{"compound": "CuAu-ordered GaAlN2", "space_group": "P-4m2", "method": "hybrid DFT (HSE06)", "calculated smallest direct gap [eV]": 4.178}
{"compound": "zinc-blende aluminum arsenide", "space_group": "F-43m", "system": "biaxial ε∥ = -0.8%, (110) plane", "method": "HSE06@PBE", "calculated smallest direct gap [eV]": 2.847, "experiment": "unstrained AlAs (zincblende, F-43m): smallest direct gap 3.03 eV (300 K, excitonic gap, high impurity content, photoluminescence)"}
{"compound": "Cs2Sn2Br3I3", "space_group": "Pmmm", "system": "+1.5% biaxial strain parallel to (001), zero out-of-plane strain", "method": "HSE06@PBE", "calculated smallest direct gap [eV]": 1.107, "experiment": "unstrained Cs2Sn2Br3I3 (alloy, Pm-3m): band gap 1.56 eV (diffuse reflectance)"}
{"compound": "PbSb2Te4", "system": "sheet, two layers, parallel, Te over a deeper Te", "method": "rev-vdW-DF2", "calculated smallest direct gap [eV]": 0.388}
{"compound": "potassium lithium telluride KLiTe", "space_group": "P4/nmm", "system": "+2% [001] uniaxial strain", "method": "GW (G0W0 from PBE)", "calculated smallest direct gap [eV]": 3.853}
{"compound": "antifluorite potassium selenide", "system": "1 GPa", "method": "DFT (r2SCAN)", "calculated smallest direct gap [eV]": 2.951}
{"compound": "ScNbO4", "space_group": "P-4m2", "method": "GW (G0W0 from PBEsol)", "calculated smallest direct gap [eV]": 3.441, "experiment": "ScNbO4 (monoclinic wolframite-type, P2/c): band gap 4.8 eV (powder, UV-vis diffuse reflectance)"}
{"compound": "indium gallium aluminum nitride In2GaAlN4", "space_group": "P3m1", "system": "12 GPa", "method": "DFT (PBEsol)", "calculated smallest direct gap [eV]": 0.750}
{"compound": "stannite Cu2CdSiTe4", "space_group": "I-42m", "method": "PBEsol+D3(BJ)", "calculated smallest direct gap [eV]": 0.339}
{"compound": "Rb2Mg8YLuSb8", "space_group": "C2/m", "system": "biaxial ε∥ = +2%, (001) plane", "method": "DFT (PBE)", "calculated smallest direct gap [eV]": 0.380}
{"compound": "B2AsSb", "space_group": "R3m", "system": "+4.5% biaxial strain parallel to (11-20), zero out-of-plane strain", "method": "HSE06@PBE", "calculated smallest direct gap [eV]": 1.499}
{"compound": "vacancy-ordered double perovskite cesium tin(IV) chloride", "system": "biaxial ε∥ = +1%, (001) plane", "method": "WC", "calculated smallest direct gap [eV]": 2.651, "experiment": "unstrained Cs2SnCl6 (cubic vacancy-ordered double perovskite, Fm-3m): optical gap 3.97 eV (powder, UV-visible reflectance/absorption)"}
{"compound": "AlBN2", "space_group": "P3m1", "system": "+1.2% biaxial strain in the (10-10) plane", "method": "hybrid DFT (HSE06)", "calculated smallest direct gap [eV]": 6.236}
{"compound": "rock-salt CaS", "space_group": "Fm-3m", "system": "-0.75% biaxial strain in the (001) plane", "method": "PBE0", "calculated smallest direct gap [eV]": 5.187, "experiment": "unstrained CaS (Fm-3m): smallest direct gap 5.3 eV"}
{"compound": "HfSiO4 (hafnium orthosilicate)", "space_group": "Cmmm", "system": "(010) slab, 13.0 Å thick film", "method": "HSE06@PBE", "calculated smallest direct gap [eV]": 3.418}
{"compound": "GeSiC2", "space_group": "P-4m2", "system": "+1% [001] uniaxial strain", "method": "HSE06@PBE", "calculated smallest direct gap [eV]": 2.687}